{"compound": "GaTaO4", "space_group": "Pc, monoclinic", "method": "r²SCAN, harmonic", "ratio of the lowest phonon gap's upper edge to its lower (1 if there is no gap) by r2SCAN": 1, "zero-point energy by r2SCAN [meV per atom]": 74.2, "vibrational entropy at 298 K by r2SCAN [J/(mol K)]": 102.0}
{"compound": "LaNiO3", "space_group": "R-3c", "system": "j: 0.5, double counting: following, kelvin: 600", "method": "PBEsol+DMFT at 600 K with J = 0.5 eV, paramagnetic", "paramagnet's gap by DMFT [eV]": 0.0, "mass enhancement by DMFT": 2.0, "electronic heat capacity coefficient γ by DMFT, per formula unit [mJ/(mol K²)]": 8.3, "paramagnet's largest lasting local moment along one axis by DMFT [μB]": 0.4, "largest instantaneous local moment along one axis by DMFT [μB]": 1.26, "experimental value": "LaNiO3 (R-3c): band gap = 0 eV (a metal, no gap), Sommerfeld coefficient = 11.7 mJ/(mol K²) (on a single crystal)"}